First-principles data

La3FeSn (P4mm, tetragonal) was studied in PBEsol+DMFT, where its electronic specific heat coefficient equals 8.400 mJ/(mol K²).

Within PBEsol+DMFT, Hf2Co3Ni4 (C2/m) is found to have an electronic specific heat coefficient of 52.461 mJ/(mol K²).

La2Ni3PdGa2 (P3m1) was studied in r²SCAN, where its energy above the hull (EAH) equals 39 meV/atom, its cohesive energy equals 4.53 eV per atom, its N(E_F) equals 0.64 per eV per atom, its unrenormalised electronic heat capacity coefficient equals 12.00 mJ/(mol K²) and its mass density equals 7.69 g/cm3.

Within r²SCAN, ordered Ta0.1Nb0.9 (P4/mmm, tetragonal) is found to have an energy above the hull (EAH) of 2 meV/atom, a cohesive energy of 6.58 eV per atom, a N(E_F) of 1.38 per eV per atom, an unrenormalised electronic heat capacity coefficient of 3.26 mJ/(mol K²), a mass density of 9.37 g/cm3 and an energy of formation including the spin-orbit interaction of 0.000 eV per atom. Experimentally, Ta0.1Nb0.9 (alloy, Im-3m) has a Sommerfeld coefficient of 7.85 mJ/(mol K²).

Within PBEsol+DMFT, Ti2FeCoAl8 (I4/mmm) (on the lattice of Mn2FeCoAl8) is found to have an electronic specific heat coefficient of 29.83 mJ/(mol K²).

cubic perovskite RbPaO3 was studied in r²SCAN, harmonic, at constant volume, where its isochoric heat capacity at 298 K from r2SCAN harmonic lattice dynamics equals 109.5 J/(mol K).

Within r²SCAN, Ba2Ga5Sn3 (P-4m2, tetragonal) is found to have an energy above the hull (EAH) of 77 meV/atom, a cohesive energy of 3.20 eV per atom, a N(E_F) of 0.30 per eV per atom, an unrenormalised electronic heat capacity coefficient of 7.0 mJ/(mol K²), a mass density of 6.15 g/cm3 and an energy of formation including the spin-orbit interaction of -0.397 eV per atom.

Within r²SCAN, Ce2MnScS6 (R3, rhombohedral) is found to have an energy above the hull (EAH) of 90 meV/atom, a cohesive energy of 5.22 eV per atom, a N(E_F) of 1.10 per eV per atom, an unrenormalised electronic heat capacity coefficient of 26.0 mJ/(mol K²) and a mass density of 4.05 g/cm3.

Within r²SCAN, SmF3 (Pnma) is found to have a constant-volume heat capacity at 50 K of 14.0 J/(mol K), a constant-volume heat capacity at 100 K of 41.2 J/(mol K), a constant-volume heat capacity at 200 K of 74.0 J/(mol K), a constant-volume heat capacity at 298 K of 86.4 J/(mol K), a constant-volume heat capacity at 600 K of 96.0 J/(mol K) and a constant-volume heat capacity at 1000 K of 98.4 J/(mol K). As measured, SmF3 (phase not stated) has a heat capacity of 96.2 J/(mol K) (298 K).

LaTeF (P-6m2, hexagonal) was studied in GGA-PBEsol, where its lowest q = 0 optical phonon frequency ν_opt (minus sign if imaginary) equals 113.9 cm⁻¹, its average linear CTE at 300 K equals 12.93 ppm/°C, its linear thermal expansivity normal to the c-axis at 300 K equals 13.20 ppm/°C, its linear expansion coefficient α_∥c at 300 K equals 12.40 ppm/°C, its mean Gruneisen parameter ⟨γ⟩ (300 K) equals 1.752 and its heat capacity at 300 K under constant pressure equals 72.36 J/(mol K).

Within r²SCAN, the CuGa2-based alloy with site fractions of 3/7 Ag on the Cu sublattice and 7/14 Sn on the Ga sublattice (remark: it fails the test of stability) is found to have a volume change relative to the constituent elements of -1.86 %, an energy of formation ΔE_f of 0.0404 eV/atom and an energy above competing phases of 0.086 eV/atom.

Within r²SCAN, HfNb2N (P4/nmm, tetragonal) is found to have an energy above the hull (EAH) of 62 meV/atom, a cohesive energy of 6.90 eV per atom, a N(E_F) of 0.56 per eV per atom, an unrenormalised electronic heat capacity coefficient of 5.24 mJ/(mol K²), a mass density of 10.41 g/cm3 and an energy of formation including the spin-orbit interaction of -0.895 eV per atom.

Within r²SCAN, bismuth oxytelluride (Bi2O2Te) (I4/mmm, tetragonal) is found to have an absolute entropy at 298.15 K of 185.30 J/(mol K).

Within r²SCAN, ZrTaCo2 (Amm2, orthorhombic) is found to have an energy above the hull (EAH) of 101 meV/atom, a cohesive energy of 5.94 eV per atom, a N(E_F) of 0.73 per eV per atom, an unrenormalised electronic heat capacity coefficient of 6.84 mJ/(mol K²), a mass density of 10.72 g/cm3 and an energy of formation including the spin-orbit interaction of -0.167 eV per atom.

Within PBEsol+DMFT, SiPd2 (I4/mmm) is found to have an electronic specific heat coefficient of 2.070 mJ/(mol K²). Experiment gives SiPd2 (P-62m) a Sommerfeld coefficient of 1.659 mJ/(mol K²) (low-temperature specific heat).

Within PBEsol+DMFT, ZrTiAg (I4mm) (-2% uniaxial strain along [100]) is found to have an electronic specific heat coefficient of 5.229 mJ/(mol K²).

Within r²SCAN, Lu2Au (Pnma, orthorhombic) is found to have an energy above the hull (EAH) of 0.0 meV/atom, a cohesive energy of 4.74 eV per atom, a N(E_F) of 0.53 per eV per atom, an unrenormalised electronic heat capacity coefficient of 3.75 mJ/(mol K²), a mass density of 12.51 g/cm3 and an energy of formation including the spin-orbit interaction of -0.752 eV per atom.

Within r²SCAN, Mo12AlGe3 (Pmmm) is found to have an energy above the hull (EAH) of 0.0 meV/atom, a cohesive energy of 5.36 eV per atom, a N(E_F) of 0.48 per eV per atom, an unrenormalised electronic heat capacity coefficient of 18.1 mJ/(mol K²) and a mass density of 9.63 g/cm3.

Within PBEsol+DMFT, the Hf2Ru6C(111) surface (Fm-3m, cubic) (4.6 Å thick) is found to have an electronic specific heat coefficient of 41.922 mJ/(mol K²).

Within r²SCAN, harmonic, at constant volume, tetragonal LaVO4 (I41/amd) is found to have an isochoric heat capacity at 298 K from r2SCAN harmonic lattice dynamics of 112.8 J/(mol K).

SrAuZnGe2 (I-4m2, tetragonal) was studied in r²SCAN, where its energy above the hull (EAH) equals 13 meV/atom, its cohesive energy equals 3.38 eV per atom, its N(E_F) equals 0.23 per eV per atom, its unrenormalised electronic heat capacity coefficient equals 2.70 mJ/(mol K²), its mass density equals 7.94 g/cm3 and its energy of formation including the spin-orbit interaction equals -0.494 eV per atom.

Within r²SCAN, ScPtP (P-62m, hexagonal) is found to have an energy above the hull (EAH) of 21 meV/atom, a cohesive energy of 5.70 eV per atom, a N(E_F) of 0.13 per eV per atom, an unrenormalised electronic heat capacity coefficient of 0.93 mJ/(mol K²), a mass density of 9.44 g/cm3 and an energy of formation including the spin-orbit interaction of -1.315 eV per atom.

HfV2Si6 (C222, orthorhombic) was studied in PBEsol+DMFT, where its electronic specific heat coefficient equals 7.479 mJ/(mol K²).

Cu2PtSi (Imm2, orthorhombic) was studied in r²SCAN, where its energy above the hull (EAH) equals 81 meV/atom, its cohesive energy equals 4.80 eV per atom, its N(E_F) equals 0.38 per eV per atom, its unrenormalised electronic heat capacity coefficient equals 3.56 mJ/(mol K²), its mass density equals 11.52 g/cm3 and its energy of formation including the spin-orbit interaction equals -0.255 eV per atom.

HfTi2Te6 (P-31c, trigonal) was studied in PBEsol+DMFT, where its electronic specific heat coefficient equals 12.177 mJ/(mol K²).

Within r²SCAN, Tb2Rh3Si5 (C2/c, monoclinic) is found to have an energy above the hull (EAH) of 0.0 meV/atom, a N(E_F) of 0.38 per eV per atom, an unrenormalised electronic heat capacity coefficient of 9.0 mJ/(mol K²) and a mass density of 7.82 g/cm3.

Within r²SCAN, TiPt2Au (Pmmn, orthorhombic) is found to have an energy above the hull (EAH) of 34 meV/atom, a cohesive energy of 5.59 eV per atom, a N(E_F) of 0.39 per eV per atom, an unrenormalised electronic heat capacity coefficient of 3.68 mJ/(mol K²), a mass density of 16.88 g/cm3 and an energy of formation including the spin-orbit interaction of -0.714 eV per atom.

Within r²SCAN, BaRu2Si2 (I4/mmm, tetragonal) is found to have an energy above the hull (EAH) of 33 meV/atom, a cohesive energy of 5.48 eV per atom, a N(E_F) of 0.33 per eV per atom, an unrenormalised electronic heat capacity coefficient of 3.85 mJ/(mol K²) and a mass density of 6.35 g/cm3.

Within r²SCAN, MgPd2Ag2 (C2/m) is found to have an energy above the hull (EAH) of 55 meV/atom, a cohesive energy of 3.43 eV per atom, a N(E_F) of 0.32 per eV per atom, an unrenormalised electronic heat capacity coefficient of 3.70 mJ/(mol K²) and a mass density of 9.30 g/cm3.

Within r²SCAN, orthorhombic gadolinium aluminate (GdAlO3) is found to have a volume V at T = 300 K of 10.48 A^3/atom, a ρ(300 K) of 7.36 g/cm3, a static bulk modulus B_0 of 202 GPa, a modulus of hydrostatic compression at a temperature of 0 K of 196 GPa, a modulus of hydrostatic compression at a temperature of 300 K of 194 GPa and a C_p(300 K) of 93.0 J/(mol K). In experiments on it, the volume is 10.38 Å³/atom (295 K, diffraction), the density is 7.44 g/cm³ (perovskite) and the bulk modulus is 203 GPa (perovskite, adiabatic aggregate value).

Within r²SCAN, Nb5Rh4Pt (P4/mmm, tetragonal) is found to have an energy above the hull (EAH) of 12 meV/atom, a cohesive energy of 6.46 eV per atom, a N(E_F) of 0.80 per eV per atom, an unrenormalised electronic heat capacity coefficient of 18.7 mJ/(mol K²), a mass density of 11.31 g/cm3 and an energy of formation including the spin-orbit interaction of -0.500 eV per atom.

Sc3NiPd2Al3 (P-62m, hexagonal) was studied in r²SCAN, where its energy above the hull (EAH) equals 0.0 meV/atom, its cohesive energy equals 4.78 eV per atom, its N(E_F) equals 0.69 per eV per atom, its unrenormalised electronic heat capacity coefficient equals 14.67 mJ/(mol K²) and its mass density equals 5.32 g/cm3.